Simulation summary

## BaU2B2O10 [C2/m]
r2SCAN meta-GGA results
calculated E$_g$^dir: 2.37 eV
calculated E$_g$^SOC: 1.92 eV

## C$_2$H$_{10}$Cl$_2$N$_2$Pt [P4/mnc]
r²SCAN+rVV10 results
calculated E$_g$^dir: 0.76 eV
calculated E$_g$^SOC: 0.73 eV

## BiVO$_3$F [P2$_1$/c]
HSE06 hybrid DFT results
calculated E$_g$^dir: 3.39 eV
calculated E$_g$^SOC: 3.28 eV

## Ba$_2$MnO$_4$ [I4/mmm]
r²SCAN+U results
calculated E$_g$^dir: 0.82 eV

## Si [Cmcm]
r2SCAN meta-GGA results
calculated E$_g$^dir: 1.41 eV
measured: Si (diamond, Fd-3m): smallest direct gap = 3.4 eV (approximate)

## BiPaS$_4$ [P2/m]
HSE06 hybrid DFT results
calculated E$_g$^dir: 2.65 eV
calculated E$_g$^SOC: 2.23 eV
calculated smallest direct gap including spin–orbit coupling (SOC): 2.40 eV

## CsRbFe$_2$Se$_4$ [C2]
HSE06 hybrid DFT results
calculated E$_g$^dir: 2.35 eV

## Ag$_2$CdGeTe$_4$ [P$\bar{4}$2$_1$m]
r²SCAN+rVV10 results
calculated E$_g$^dir: 0.29 eV

## Cd$_2$Si$_2$AsP$_3$ [C2]
HSE06 hybrid DFT results
calculated E$_g$^dir: 1.91 eV

## K5AsS4Br2 [Amm2]
HSE06 hybrid DFT results
calculated E$_g$^dir: 3.39 eV
calculated E$_g$^SOC: 3.39 eV

## NaFeW2O8 [P2/c]
HSE06 hybrid DFT results
calculated E$_g$^dir: 3.76 eV
calculated E$_g$^SOC: 3.69 eV
measured: band gap = 2.3 eV (powder, optical)

## Tl$_2$AgUSe$_4$ [P2/m]
HSE06 hybrid DFT results
calculated E$_g$^dir: 0.97 eV

## Bi$_3$(Se$_2$O$_5$)(SeO$_3$)$_3$F [P2$_1$]
HSE06 hybrid DFT results
calculated E$_g$^dir: 4.88 eV
calculated E$_g$^SOC: 4.23 eV
calculated smallest direct gap including spin–orbit coupling (SOC): 4.23 eV

## AgMnPO$_4$ [P$\bar{1}$]
r²SCAN+U results
calculated E$_g$^dir: 2.17 eV

## NaNpCl$_4$ [Imma]
HSE06 hybrid DFT results
calculated E$_g$^dir: 3.74 eV

## Ba3Ga2Te6 [C2/c]
HSE06 hybrid DFT results
calculated E$_g$^dir: 1.86 eV
calculated E$_g$^SOC: 1.67 eV
calculated smallest direct gap including spin–orbit coupling (SOC): 1.67 eV

## Tl$_3$HfSb$_3$Se$_8$ [R$\bar{3}$m]
r²SCAN+rVV10 results
calculated E$_g$^dir: 0.50 eV
calculated E$_g$^SOC: 0.33 eV

## CaPbGeO$_5$ [C2/c]
HSE06 hybrid DFT results
calculated E$_g$^dir: 3.17 eV
calculated E$_g$^SOC: 2.96 eV
calculated smallest direct gap including spin–orbit coupling (SOC): 3.19 eV

## K3AgS2 [R-3c]
HSE06 hybrid DFT results
calculated E$_g$^dir: 3.51 eV
calculated E$_g$^SOC: 3.38 eV

## NaVF$_6$ [C2/m]
HSE06 hybrid DFT results
calculated E$_g$^dir: 5.11 eV
calculated E$_g$^SOC: 5.11 eV

## NaCu$_2$AsS$_4$ [I$\bar{4}$2m]
HSE06 hybrid DFT results
calculated E$_g$^dir: 2.00 eV
calculated E$_g$^SOC: 1.96 eV

## Eu$_7$Cl$_2$F$_{12}$ [P$\bar{6}$]
HSE06 hybrid DFT results
calculated E$_g$^dir: 2.99 eV

## MgSeO4 [Cmcm]
HSE06 hybrid DFT results
calculated E$_g$^dir: 5.48 eV

## Tl2AgAlF6 [Fm-3m]
HSE06 hybrid DFT results
calculated E$_g$^dir: 4.91 eV
calculated E$_g$^SOC: 4.69 eV
calculated smallest direct gap including spin–orbit coupling (SOC): 4.69 eV

## CeGdCu2O2Se2 [P4mm]
r2SCAN meta-GGA results
calculated E$_g$^dir: 0.39 eV

## NaMgIrH$_6$ [P$\bar{4}$3m]
r2SCAN meta-GGA results
calculated E$_g$^dir: 4.18 eV
calculated E$_g$^SOC: 3.91 eV

## In$_2$Ti$_2$O$_7$ [Fd$\bar{3}$m]
HSE06 hybrid DFT results
calculated E$_g$^dir: 2.25 eV
calculated E$_g$^SOC: 2.03 eV

## K$_2$PmPuO$_6$ [Fm$\bar{3}$m]
r2SCAN meta-GGA results
remark: 4f levels left out
calculated E$_g$^dir: 2.22 eV
calculated E$_g$^SOC: 1.67 eV

## KTlZrS$_3$ [P2$_1$/m]
r²SCAN+rVV10 results
calculated E$_g$^dir: 1.34 eV

## RbBaFe$_3$O$_6$ [C222$_1$]
HSE06 hybrid DFT results
calculated E$_g$^dir: 4.30 eV

## MgCdS$_2$ [Pna2$_1$]
HSE06 hybrid DFT results
calculated E$_g$^dir: 3.32 eV
calculated E$_g$^SOC: 3.30 eV

## CoSb$_2$F$_8$ [C2/m]
HSE06 hybrid DFT results
calculated E$_g$^dir: 4.56 eV
calculated E$_g$^SOC: 4.54 eV